Crystal; Symmetry; Case; Method; Result; observed
Ba3Hf2O7; I4/mmm, no. 139; -; HSE06+BSE; "binding energy of the lowest direct exciton 0.487 eV; refractive index at 589 nm with excitons 2.052"; -
SrO2; Immm; on the lattice of CaO2; HSE06+BSE; "binding energy of the lowest direct exciton 1.657 eV; refractive index at 589 nm with excitons 1.836"; -
CH4; I-43m, no. 217; at a pressure of 0.5 GPa; HSE06+BSE; "binding energy of the lowest direct exciton 1.815 eV; energy of the lowest bright exciton 7.776 eV; refractive index at 589 nm with excitons 1.555"; -
Rb2SBr4; I4/mmm, no. 139; -; G0W0+BSE; "binding energy of the lowest direct exciton 2.027 eV; energy of the lowest bright exciton 3.496 eV"; -
Sr2PbO4; Cmce, no. 64; lattice fixed to that of Sr2SnO4; HSE06+BSE; binding energy of the lowest direct exciton 0.520 eV; -
Rb2CaSe2O8; R-3m, no. 166; -2.25% (0001) biaxial strain, out-of-plane dimension fixed; HSE06+BSE; "binding energy of the lowest direct exciton 1.706 eV; refractive index at 589 nm with excitons 1.759"; -
HfTiGe2O8; I-4, no. 82; -0.8% (001) biaxial strain; HSE06+BSE; "binding energy of the lowest direct exciton 0.779 eV; energy of the lowest bright exciton 3.627 eV; reflectance at 589 nm 15.06 %; refractive index at 589 nm 2.268"; -
TiO2; P3221; -; G0W0+BSE; "binding energy of the lowest direct exciton 1.013 eV; energy of the lowest bright exciton 5.340 eV; refractive index at 589 nm with excitons 1.884"; "TiO2 (P42/mnm): exciton binding = 0.004 eV (by wavelength-modulated optical absorption, on a single crystal); TiO2 (phase not stated): refractive index = 2.853 (single crystal, at 435.8 nm, 298 K)"
RbMgCrCl6; P312, no. 149; -; HSE06+BSE; "binding energy of the lowest direct exciton 3.823 eV; energy of the lowest bright exciton 2.933 eV"; -
Mg2MoO5; C2, no. 5; -; HSE06+BSE; "binding energy of the lowest direct exciton 1.544 eV; energy of the lowest bright exciton 3.046 eV"; -
tetragonal BaMoO4; -; ε = +2.4% along [100], all other strain components zero; HSE06+BSE; "binding energy of the lowest direct exciton 2.052 eV; energy of the lowest bright exciton 3.833 eV; refractive index at 589 nm with excitons 1.937"; -
CH3F; P21/c; -; HSE06+BSE; "binding energy of the lowest direct exciton 3.435 eV; energy of the lowest bright exciton 7.329 eV; refractive index at 589 nm with excitons 1.438"; -